DFT results

Compound	Space group	Case	Theory	Result	measured
C14H22N8O12	No. 2	-	r2SCAN+rVV10	enthalpy of formation -0.26 eV atom⁻¹	-
cristobalite-like GeSe2	No. 122	-	r2SCAN+rVV10	average on-site IFC (Ge) 215 N/m; average on-site IFC (Se) 125 N/m	-
Ga5Pt3Si	No. 15	-	r2SCAN	electronic density of states at the Fermi level N(EF) 0.37 per eV per atom	-
Pt3PdHf2	No. 99	-	r2SCAN	small-sphere absorption in water over the 400–700 nm range 12 μm²/μm³; small-sphere absorption in water over the 700–1350 nm range 6.9 μm²/μm³	-
NiNa2H5	No. 123	-	r2SCAN	solar absorptivity of the opaque material 59 %; energy width ΔE of the hyperbolic window 2.67 eV; mean interband ε″ (800–2500 nm) 0.00	-
Fm-3m NaF(100) on Fm-3m BaS(100), fit 2	-	-	r2SCAN+rVV10	interfacial work of separation 0.361 J/m^2; shortest interatomic distance across the interface 2.80 Å; dipole potential step across the interface -0.492 eV	-
NbMnCoPt	Pmmm	-	r2SCAN	Nb 4d contribution to N(EF) in states per eV per Nb atom 0.51; Mn 3d contribution to N(EF) in states per eV per Mn atom 0.68; Co 3d contribution to N(EF) in states per eV per Co atom 0.72; Pt 5d contribution to N(EF) in states per eV per Pt atom 0.14	-
Ag3SbBr2F6	No. 12	-	r2SCAN	Vzz(Sb) 2.12 ×10²¹ V/m²; EFG asymmetry parameter η at the Sb site 0.40; abs(CQ) for Sb 27.8 MHz; highest Sb NQR frequency 8.10 MHz; Vzz(Br) 15.5 ×10²¹ V/m²; EFG asymmetry parameter η at the Br site 0.68	-
Sn2OF5	C2/m	at 300 K	r2SCAN	median free path ℓ of the phonons that carry heat 4.3 nm; median phonon group velocity (heat-carrying modes) 1.9 km/s; median relaxation time of heat-carrying phonons 2.4 ps	-
Ag2PdMg3Y3	No. 189	-	r2SCAN	optical dielectric constant (real part, 633 nm) -11; ε″(633 nm) 15	-
Ca5Fe2C8O24	No. 1	-	r2SCAN	bulk modulus K 60 GPa	-
Ca2Cu2In	Immm	-	r2SCAN	min. optical phonon freq. at Γ (imag. as negative) 90.33 cm-1	-
SnInZn2Ir4	No. 123	-	r2SCAN	average net Bader charge per Ir atom -0.84 e; average net Bader charge per Zn atom 0.65 e; average net Bader charge per In atom 0.95 e; average net Bader charge per Sn atom 1.10 e	-
BiCuOSe	P4/nmm	Cu vacancy	r2SCAN with HSE06 band edges	(0/−) defect level above the top of the valence band 0.00 eV; (0/−) defect level below the bottom of the conduction band 1.13 eV	-
MgGe2O5	No. 63	-	MACE-MPA-0 (machine-learned potential)	enthalpy of formation -2.04 eV atom⁻¹	-
SnCl4·8H2O	C2/c	-	r2SCAN+rVV10	average volume per atom 11.1 Å^3/atom	volume = 11.94 Å³/atom (200 K, diffraction)